Q: What does MS1 give for W2VS5Te (space group Cm) (remark: doubtful: it includes the strain energy of another functional's geometry)?
A: The formation enthalpy is -0.66 eV atom⁻¹.

Task: estimate the B3LYP result for EuZn2P2 (space group P-3m1).
Answer: formation enthalpy -0.84 eV atom⁻¹

Q: What does PET-OMat-S (machine-learned potential) give for Be2PbS3 (space group P-3m1)?
A: The formation enthalpy is -0.39 eV atom⁻¹.

Task: estimate the HSE06 result for CrWPt8Pd2 (space group Fmmm).
Answer: formation enthalpy -0.21 eV atom⁻¹

Q: What does r²SCAN give for Lu6Ge4O17 (space group P2/c)?
A: The formation enthalpy is -3.01 eV atom⁻¹.

Q: What does r²SCAN give for Au7ZnAl2 (space group I4/mmm)?
A: The formation enthalpy is -0.23 eV atom⁻¹.

Q: What does PET-OMat-S (machine-learned potential) give for C15 ZrMn2?
A: The formation enthalpy is -0.24 eV atom⁻¹.
In the lab, ZrMn2 (P63/mmc) shows a formation enthalpy of -66.6 kJ/mol (high-temperature drop calorimetry).

Task: estimate the PBEsol result for TaV2N3 (space group R32).
Answer: formation enthalpy -1.33 eV atom⁻¹

Task: estimate the HSE06 result for ZrSnN2 (space group R-3m).
Answer: formation enthalpy -0.54 eV atom⁻¹

Task: estimate the LDA result for scheelite-type barium molybdate (space group I4_1/a) (remark: doubtful: it includes the strain energy of another functional's geometry).
Answer: formation enthalpy -2.88 eV atom⁻¹
When BaMoO4 (I41/a) is measured, the formation enthalpy is -1507.5 kJ/mol (298 K).

Task: estimate the r²SCAN result for VW3Mo8 (space group Immm).
Answer: formation enthalpy -0.04 eV atom⁻¹

Q: What does r²SCAN+rVV10 give for C12H12Eu2O16 (space group P-1)?
A: The formation enthalpy is -1.14 eV atom⁻¹.

Q: What does LDA give for ZrCo2P2 (space group P-3m1) (remark: doubtful: it includes the strain energy of another functional's geometry)?
A: The formation enthalpy is -1.08 eV atom⁻¹.

Q: What does r²SCAN+rVV10 give for Pt3Ag (space group P-6m2)?
A: The formation enthalpy is 0.01 eV atom⁻¹.

Q: What does rev-vdW-DF2 give for UFe5Si3 (space group P4/mmm) (remark: doubtful: it includes the strain energy of another functional's geometry)?
A: The formation enthalpy is -0.45 eV atom⁻¹.

Task: estimate the RPA@r²SCAN result for NaLiCdTiO4 (space group I-4).
Answer: formation enthalpy -2.29 eV atom⁻¹